Values from experiment

Researchers measured AgHgSI (Pmma, 16 atoms per cell) and found that its unit cell volume is 465 Å³, or 29.06 Å³ per atom. Researchers measured DyNiSb (MgAgAs type (half-Heusler), F-43m, 12 atoms per cell) and found that its unit cell volume is 249.8 Å³, or 20.82 Å³ per atom. Researchers measured BaCu (P63/mmc, 8 atoms per cell) and found that its unit cell volume is 284.8 Å³, or 35.61 Å³ per atom. Researchers measured UCu2Si2 (I4/mmm, 10 atoms per cell, diffraction) and found that its unit cell volume is 157.5 Å³, or 15.75 Å³ per atom. Researchers measured C5H9O2N (P212121, 68 atoms per cell, diffraction) and found that its unit cell volume is 541.7 Å³, or 7.97 Å³ per atom. When Dy2CoGa8 (tetragonal Ho2CoGa8 type, P4/mmm, 11 atoms per cell, powder XRD) is measured, the unit cell volume is 197.4 Å³, or 17.95 Å³ per atom. Researchers measured EuB4O7 (Pmn21, 24 atoms per cell, diffraction) and found that its unit cell volume is 201.8 Å³, or 8.41 Å³ per atom. When Rb2CuCl4 (Cmce, Z = 4, diffraction) is measured, the unit cell volume is 803.5 Å³, or 28.70 Å³ per atom. Researchers measured C10H5F5Fe (P21/m, Z = 2, 100 K, diffraction) and found that its unit cell volume is 454 Å³, or 10.81 Å³ per atom. Researchers measured Ca2Y2Si4CO16 (Pnma, 100 atoms per cell, diffraction) and found that its unit cell volume is 1244 Å³, or 12.44 Å³ per atom. When Co2Gd (C15 Cu2Mg type, Fd-3m, Z = 8) is measured, the unit cell volume is 381.9 Å³, or 15.91 Å³ per atom. When Rb2SnCl6 (Fm-3m, Z = 4, diffraction) is measured, the unit cell volume is 1042 Å³, or 28.94 Å³ per atom. When DyAuPb (MgAgAs type, F-43m, 12 atoms per cell, X-ray powder diffraction) is measured, the unit cell volume is 304.5 Å³, or 25.38 Å³ per atom. When BaTiCu4P4O17 (tetragonal, P4212, Z = 2, 300 K, powder XRD) is measured, the unit cell volume is 657.7 Å³, or 12.18 Å³ per atom. When ZrB12 (cubic UB12 type, Fm-3m, 52 atoms per cell, single crystal, X-ray diffraction) is measured, the unit cell volume is 406.4 Å³, or 7.82 Å³ per atom. When KNi2Se2 (ThCr2Si2-type tetragonal, I4/mmm, 10 atoms per cell, 15 K, neutron powder diffraction) is measured, the unit cell volume is 201.8 Å³, or 20.18 Å³ per atom. Researchers measured FeF3 (VF3 type, R-3c, hexagonal axes, 24 atoms per cell) and found that its unit cell volume is 312.5 Å³, or 13.02 Å³ per atom. When CaFe4Sb12 (filled skutterudite, Im-3, Z = 2) is measured, the unit cell volume is 769.1 Å³, or 22.62 Å³ per atom. Researchers measured TlBS3 (P21/c, 20 atoms per cell, diffraction) and found that its unit cell volume is 428.7 Å³, or 21.44 Å³ per atom. Researchers measured Er(MnSi)2 (I4/mmm, Z = 2, 293 K, powder diffraction) and found that its unit cell volume is 158.9 Å³, or 15.89 Å³ per atom. Researchers measured PrCrO3 (Pm-3m, Z = 1, diffraction) and found that its unit cell volume is 58.86 Å³, or 11.77 Å³ per atom. When Sr2ZnO2Cu2Se2 (tetragonal Sr2Mn3Sb2O2 type, I4/mmm, Z = 2, 100 K, single crystal X-ray diffraction) is measured, the unit cell volume is 300.6 Å³, or 16.70 Å³ per atom. When UGe3 (Pm-3m, 4 atoms per cell) is measured, the unit cell volume is 74.41 Å³, or 18.60 Å³ per atom. Researchers measured Mo6Co7 (μ, R-3m, hexagonal axes, 39 atoms per cell) and found that its unit cell volume is 502.9 Å³, or 12.90 Å³ per atom.